Calculated properties

Cs2LiAsS4 (Fddd)
functional: r²SCAN+rVV10
mean Bader basin volume (Cs): 39.6 Å³
mean Bader basin volume (Li): 3.5 Å³
mean Bader basin volume (As): 14.0 Å³
mean Bader basin volume (S): 36.2 Å³

In4Sb3Se (I-42m), (102) surface
functional: r²SCAN+rVV10
work function: 4.05 eV

film of rock-salt lithium fluoride (100) on olivine-type calcium orthogermanate (100)
functional: r²SCAN+rVV10
work of separation: 0.673 J/m²
shortest distance across: 1.90 Å
interface dipole: 0.828 eV

Y2Sn (Pnma)
functional: r2SCAN
wavelength (dip in reflectance): 410 nm
reflectance (dip in reflectance): 41 %

monoclinic SrO$_2$ (#15), chlorine incorporated on the oxygen sublattice (ClO)
functional: r²SCAN with HSE06 band edges
zero phonon line (electron capture at charge 0): 3.04 eV
relaxation energy (electron capture at charge 0): 1.14 eV
mean phonon energy (electron capture at charge 0): 52 meV
lower bound on the Huang Rhys factor (electron capture at charge 0): 21.8
classical barrier to nonradiative capture (electron capture at charge 0): 0.80 eV
emission peak if radiative (electron capture at charge 0): 1.90 eV

Li2HfO3 (C2/c)
functional: HSE06
calculated least direct gap: 6.10 eV

tetragonal LaZnSi (#119)
functional: r2SCAN
net moment: 0.08 μB/atom

ScSnSe3 (Cmc21)
functional: HSE06 + spin-orbit coupling
undoped conductivity over relaxation time (c, 300 K): 280 ×10¹⁸ per Ω m s
undoped conductivity over relaxation time (c, 600 K): 280 ×10¹⁸ per Ω m s
undoped conductivity over relaxation time (c, 900 K): 280 ×10¹⁸ per Ω m s

hexagonal cadmium selenide (10$\bar{1}$0) on top of β-BaB$_2$O$_4$(11$\bar{2}$0)
functional: r²SCAN+rVV10 with HSE06 band edges
valence offset (film less substrate): 2.59 eV
conduction offset (film less substrate): -2.67 eV

wurtzite BP, boron monovacancy (VB)
functional: r²SCAN with HSE06 band edges
remark: further charges may be stable
zero phonon line (electron capture at charge 0): 0.89 eV
relaxation energy (electron capture at charge 0): 0.15 eV
mean phonon energy (electron capture at charge 0): 52 meV
lower bound on the Huang Rhys factor (electron capture at charge 0): 2.8
classical barrier to nonradiative capture (electron capture at charge 0): 0.93 eV
emission peak if radiative (electron capture at charge 0): 0.74 eV

Ba2BiNbO6 (R-3)
functional: r2SCAN
energy above hull: 22 meV/atom
cohesive energy: 5.68 eV/atom
density: 7.08 g/cm³
formation energy with spin-orbit coupling: -2.644 eV/atom

monoclinic CdSiAsP (#9)
functional: r2SCAN
shear modulus: 38.3 GPa
Young's modulus: 98.4 GPa
Poisson ratio: 0.28
density: 4.54 g/cm³
hydrostatic bulk modulus: 75.3 GPa
universal anisotropy index: 0.73

(10$\bar{1}$1) rhombohedral La$_2$Ni$_3$Ru surface (#166), outermost layer half a layer of Ni, subsurface La
functional: r2SCAN
outer atoms move out from slab middle (Ni): -0.34 Å

CaLaAsS (R3m)
functional: r²SCAN+rVV10
electron density of states mass: 0.94 m_e
effective density of conduction states at 300 K: 2.3e+19 per cm³
distance to the next conduction band: 1.99 eV
hole mass: 0.86 m_e
hole density of states mass: 1.3 m_e
effective density of valence states at 300 K: 3.9e+19 per cm³

cubic PtGeSe (#198)
functional: r²SCAN+rVV10
net moment: 0.00 μB/atom

TlVF8 (Amm2), +1% uniaxial strain along [001]
functional: r2SCAN
calculated smallest direct gap: 2.651 eV

orthorhombic Cr$_2$Ir$_3$B$_5$ (#44)
functional: r2SCAN
sizes of spin moments (with spin-orbit coupling, Cr): 1.31 μB

tetragonal Nb$_2$Cr$_2$C$_3$ (#123)
functional: r2SCAN
energy of formation: -0.20 eV/atom

triclinic Cu$_2$Mg$_7$O$_9$ (#2)
functional: r2SCAN
mean Bader basin volume (Cu): 9.0 Å³
mean Bader basin volume (Mg): 4.5 Å³
mean Bader basin volume (O): 13.3 Å³

rhombohedral La$_3$MgZn$_8$ (#160)
functional: r2SCAN
colour CIELAB (L*): 87
colour CIELAB (a*): 1
colour CIELAB (b*): 1
colour CIELAB (C*): 1

monoclinic BaPd$_3$Si$_2$ (#12)
functional: r2SCAN
states at the Fermi level: 0.43 per eV per atom

tetragonal La$_2$MnPd$_3$Sn$_4$ (#115)
functional: r2SCAN
net moment: 0.00 μB/atom

C10H15NO3 (P21)
functional: r²SCAN+rVV10
nearest neighbours (H–O): 0.97 Å
nearest neighbours (C–H): 1.09 Å
nearest neighbours (C–O): 1.23 Å
nearest neighbours (C–N): 1.35 Å

orthorhombic BaEuMgBi$_2$ (#36)
functional: HSE06
calculated band gap: 0.29 eV

tetragonal MnRhO$_4$ (#109)
functional: r²SCAN+U
volume: 9.9 Å³/atom

Li4SrAs2 (R-3m)
functional: MACE-MPA-0 (machine-learned potential)
lowest optical phonon at the zone centre (negative if imaginary): 86.28 cm⁻¹

rhombohedral Rb$_3$NbSeTe$_3$ (#160), +2.4% equibiaxial strain in (0001)
functional: PBEsol
lowest optical phonon at the zone centre (negative if imaginary): 31.85 cm⁻¹

Nb4WSe10 (R3m)
functional: r²SCAN+rVV10
bulk modulus: 46 GPa

trigonal LiAgAt$_2$ (#156)
functional: r²SCAN+rVV10
energy above hull: 40 meV/atom
density: 6.09 g/cm³
formation energy with spin-orbit coupling: -0.501 eV/atom

LaRhPd2Ga4 (R-3m)
functional: r2SCAN
field gradient Vzz (La): 6.09 ×10²¹ V/m²
field gradient's asymmetry (La): 0.00
quadrupole coupling size (La): 30.3 MHz
highest NQR line (La): 6.50 MHz
field gradient Vzz (Pd): -1.49 ×10²¹ V/m²
field gradient's asymmetry (Pd): 0.00

rhombohedral Sr$_3$SmRhO$_6$ (#167), T/K = 600
functional: r2SCAN
median free path (heat carriers): 12 nm
median speed (heat carriers): 2.9 km/s
median lifetime (heat carriers): 3.5 ps

zincblende ZnS (#216)
functional: PBEsol
Poisson's ratio (Hill average): 0.307
longitudinal speed of sound in a polycrystal: 5.466 km/s
transverse speed of sound in a polycrystal: 2.883 km/s
elastic Debye temperature: 358.1 K
observed: Poisson's ratio 0.32 (polycrystal, 293 K, multispectral grade), longitudinal speed of sound 5.31 km/s (sphalerite, mean value for mineral), transverse speed of sound 2.78 km/s (from the shear modulus and density), Debye temperature 310 K (sphalerite)